Within DFT (r2SCAN), orthorhombic Y2ScCu4Ge4 (yttrium scandium copper germanide) [Immm, no. 71] is found to have a dip position in the reflection spectrum of 560 nm and a dip reflectance of 46 %.
Within r2SCAN+rVV10, orthorhombic FrLuCuS3 (francium lutetium copper sulfide) [Cmcm, no. 63] is found to have a PDOS(EF) of lutetium 5d orbitals per eV per atom of Lu of 0.065, a PDOS(EF) of lutetium 4f orbitals per eV per atom of Lu of 0.017, a PDOS(EF) of copper 3d orbitals per eV per atom of Cu of 0.98 and a PDOS(EF) of sulfur 3p orbitals per eV per atom of S of 0.64.
Within AM05, MnSi4 [I4/mmm] is found to have a theoretical electronic band gap of 0.00 eV.
Within DFT (r2SCAN), CoRh2Pt6 [C2/m] is found to have an average Co Bader charge of 0.66 e, an average Rh Bader charge of 0.13 e and an average Pt Bader charge of -0.15 e.
a Ti3InN(111)/Sb2Te(0001) stack was studied in r2SCAN+rVV10, where its work of separation equals 2.10 J/m², its shortest interatomic distance across the interface equals 2.59 Å and its contact potential difference equals 0.14 eV.
Within DFT (r2SCAN), La2Pd4Ga3Sb [P-4m2] is found to have a PDOS(EF) of antimony 5p orbitals per eV per atom of Sb of 0.29.
Within DFT (r2SCAN), triclinic I6O18Rb3Y [P-1, no. 2] is found to have a V/N of 18.0 Å³ per atom.
Within DFT (r2SCAN), In2TeS5 [P1] is found to have a formation energy per atom of -0.39 eV per atom.
Within hybrid DFT (HSE06), tetragonal As4Ho3O16Tl [P-4m2, no. 115] (remark: 4f levels left out) is found to have a theoretical electronic band gap of 3.88 eV.
heterosite FeO4P (at T = 300 K) was studied in r2SCAN+U, where its median mean free path of heat-carrying phonons equals 45 nm, its median group velocity of heat-carrying phonons equals 3.5 km s⁻¹ and its median lifetime of the phonons responsible for heat conduction equals 12 ps.
Within HSE06 with spin-orbit coupling, MgB2O4 [Pbcn] is found to have a theoretical electronic band gap of 7.10 eV.
Within r2SCAN+rVV10 with HSE06 band edges, the tetragonal BaTiO3(210)/SnSe(010) (Cmcm) heterojunction is found to have a valence band offset of BaTiO3 with respect to SnSe of -2.87 eV and a conduction band offset of BaTiO3 with respect to SnSe of -0.0748 eV.
Within MACE-MPA-0 (machine-learned potential), cubic diamond (C) (uniaxially strained by +2.4% along [111]) is found to have a V/N of 5.9 Å³ per atom. Experiment gives unstrained C (Fd-3m) a volume of 5.67 Å³/atom (diffraction).
Within r2SCAN+rVV10, I-43d Bi4Ge3O12(110) on Pnma YAlO3(100) is found to have a work of separation of 1.47 J/m², a shortest interatomic distance across the interface of 1.86 Å and an interfacial dipole of -0.55 eV.
Within DFT (r2SCAN), tetragonal Pd-Ag-Au compound PdAg12Au3 [P4/mmm, no. 123] is found to have a formation energy per atom of -0.06 eV per atom.
NbPd7Pt4 [P-1] was studied in DFT (r2SCAN), where its formation energy per atom equals -0.24 eV per atom.
Within r2SCAN+rVV10 shifted to the HSE06 gap, triclinic C26H34N2O4 [P1, no. 1] is found to have a photon energy at which the direct absorption coefficient reaches 1 μm⁻¹ of 5.64 eV, a theoretical optical absorption onset relative to Eg of 0.01 eV, a photon energy at which the direct absorption coefficient reaches 10 μm⁻¹ of 5.69 eV, an α at 589 nm (direct transitions only) of 0.00 per μm and a η_max of an ideal 0.5 μm thick solar cell (direct transitions only) of 0.0 %.
Within PET-OMat-S (machine-learned potential), Ta2Mo5Co [Pmmm] (remark: without LO-TO splitting) is found to have a highest-frequency Γ mode without LO–TO splitting of 244 1/cm.
Within hybrid DFT (HSE06), TlTaOBr2Cl2 [C2] is found to have a theoretical Eg (direct) of 2.79 eV, a bandgap calculated with spin–orbit coupling (SOC) of 2.27 eV and a theoretical smallest same-k valence-to-conduction gap with SOC of 2.65 eV.
tetragonal AtInNiO6 [P4_2nm, no. 102] was studied in r2SCAN+U, where its nearest-neighbour bond length d(At–O) equals 2.01 Å, its nearest-neighbour bond length d(Ni–O) equals 2.05 Å and its nearest-neighbour bond length d(In–O) equals 2.13 Å.
Within GW (G0W0@r2SCAN), α-Mg2O7V2 [P2_1/c, no. 14] is found to have a theoretical electronic band gap of 5.68 eV.
monoclinic RbV5S8 (rubidium vanadium sulfide) [Cm, no. 8] (at T = 600 K) was studied in DFT (r2SCAN), where its κL along a in a single 100 nm grain equals 1.1 W/m-K, its lattice thermal conductivity along the b axis within a single 100 nm grain equals 2.8 W/m-K and its single-grain lattice thermal conductivity κl (c axis, 100 nm grain) equals 1.0 W/m-K.
TaNb14Fe [P4/mmm] was studied in DFT (r2SCAN) (remark: metallic, and in good metals electrons carry most of the heat), where its B/G equals 5.62, its longitudinal elastic wave velocity (vl) equals 4.85 km s⁻¹, its transverse elastic wave velocity vt equals 1.84 km s⁻¹, its mean sound velocity vm equals 2.09 km s⁻¹, its θ_Debye equals 239 K and its amorphous limit of the lattice thermal conductivity equals 0.70 W/m-K.
Within DFT (PBEsol), half-Heusler BiLuNi is found to have a polycrystalline shear modulus in the Voigt-Reuss-Hill approximation of 56.45 GPa, a VRH-averaged elastic modulus E of 141.3 GPa, an elastic constant C11 of 185.3 GPa, an elastic constant C12 of 49.69 GPa, an elastic constant C44 of 49.93 GPa and a νH of 0.252.
Within DFT (PBE), ErAG (Al5Er3O12) (remark: 4f levels left out) is found to have a theoretical Eg (direct) of 4.79 eV.
tetragonal Au-Rh-In compound Au2RhIn [P4/mmm, no. 123] was studied in DFT (r2SCAN) (remark: metallic, and in good metals electrons carry most of the heat), where its B/G equals 3.00, its longitudinal elastic wave velocity (vl) equals 3.95 km s⁻¹, its transverse elastic wave velocity vt equals 1.90 km s⁻¹, its mean sound velocity vm equals 2.14 km s⁻¹, its θ_Debye equals 247 K and its amorphous limit of the lattice thermal conductivity equals 0.65 W/m-K.
Within r2SCAN + spin-orbit coupling, monoclinic ZnCr2O7 (zinc chromium oxide) [P2_1, no. 4] is found to have a valence-band spin splitting Δv of 0.00 meV and a conduction-band spin splitting of 3 meV.
Within DFT (r2SCAN), monoclinic N2O3Zr3 [Cm, no. 8] (remark: signs depend on the cell's orientation) is found to have a piezoelectric matrix element e31 (stress-charge form) of -0.14 C/m², a piezoelectric matrix element e32 (stress-charge form) of -0.23 C/m², a piezoelectric matrix element e33 (stress-charge form) of -0.39 C/m² and a piezoelectric matrix element e35 (stress-charge form) of -0.18 C/m².
tetragonal Ti-Ta-Nb-Ru compound TiTa3Nb2Ru6 [P4mm, no. 99] was studied in BEEF-vdW, where its theoretical electronic band gap equals 0.00 eV.
Cs substituting for K in KH3O2 [P21/c] (1 in 8) was studied in hybrid DFT (HSE06), where its energy of substitution equals 0.28 eV.
orthorhombic F4GeV [Pmn2_1, no. 31] was studied in r2SCAN+U, where its occupation n_4s per Ge atom equals 1.8, its centroid of the occupied Ge 4s PDOS (E_VBM = 0) equals -6.13 eV, its occupation n_4p per Ge atom equals 0.9, its centroid of the occupied Ge 4p PDOS (E_VBM = 0) equals -6.31 eV, its occupation n_3d per V atom equals 3.4 and its centroid of the occupied V 3d PDOS (E_VBM = 0) equals -0.83 eV.
HfZr3SSe7 [P3m1] was studied in DFT (LDA), where its formation energy per atom equals -1.40 eV per atom.